Simulation summary

With r2SCAN meta-GGA, we obtain for NbBa2SbO6 (#59) an occupation n_5p per Sb atom of 1.5, a normalized first moment of the occupied Sb 5p projected density of states about the VBM of -4.57 eV, an occupation n_2p per O atom of 5.0 and a normalized first moment of the occupied O 2p projected density of states about the VBM of -3.36 eV.

Calculations on NiIr2Te4 (nickel iridium telluride) (#227) with r2SCAN meta-GGA yield a CIE 1976 lightness of 73, a CIE 1976 a* coordinate of -4, a b* of 0.00 and a C* value in CIELAB color space of 4.

With r²SCAN+rVV10, we obtain for R-3m Bi2Se3(0001) on R-3m RbLuS2(0001) a work of interfacial separation of 0.32 J m⁻², a shortest nearest-neighbor distance across the interface of 3.62 Å and an interfacial dipole shift of 2.76 eV.

In the lab, AgBiP2S6 (P-1) shows a band gap of 1.7 eV (powder, 295 K, diffuse reflectance). With r²SCAN+rVV10, we obtain for AgBiP2S6 (P-1) a computed lowest direct bandgap including spin-orbit interaction of 1.26 eV.

Calculations on rutile lead dioxide with HSE06 + SOC yield an intrinsic conductivity per unit relaxation time (σ/τ) at room temperature of 0.76 ×10¹⁸ per Ω m s, an intrinsic conductivity per unit relaxation time (σ/τ) at T = 600 K of 3.2 ×10¹⁸ per Ω m s and an intrinsic conductivity per unit relaxation time (σ/τ) at T = 900 K of 6.5 ×10¹⁸ per Ω m s.

With r2SCAN meta-GGA, we obtain for NiPd4Pt (C2/m) a nickel site moment of 1.27 Bohr magnetons and a platinum site moment of 0.35 Bohr magnetons.

With GW (G₀W₀@HSE06), we obtain for La4Y3AlO12 (P-1) (+2.4% biaxial strain in the (100) plane) a computed band-gap energy of 6.5 eV.

Calculations on intermetallic Ta6CrGa2 (#189) with r2SCAN meta-GGA yield a D(E_F) of 0.75 per eV per atom.

Calculations on the (10-10) Zr5GeSb3 surface (#193) with RPA, on RPBE's structures yield a ΔE_ads of CO at the RPA level of -1.65 eV.

With r2SCAN meta-GGA, we obtain for half-Heusler NiHoSb (remark: signs depend on the cell's orientation) a purely electronic Pockels coefficient r41 of 2.91 pm/V.

Calculations on TiPtGa (P63/mmc) with DFT-LDA (remark: doubtful: it includes the strain energy of another functional's geometry) yield a formation energy from the elements of -0.9 eV/atom.

Calculations on Ca2CuNiN2 (calcium copper nickel nitride) (#136) (u: 6.5, double counting: fixed, bands: pbesol, kelvin: 600) with PBEsol+DMFT at 600 K with U = 6.5 eV and a fixed double counting, paramagnetic yield an energy gap from paramagnetic DMFT of 0.0 eV, a max. long-lived local moment m_z (DMFT, PM phase) of 0.65 Bohr magnetons and a maximum instantaneous local moment along a single axis (DMFT) of 1.09 Bohr magnetons.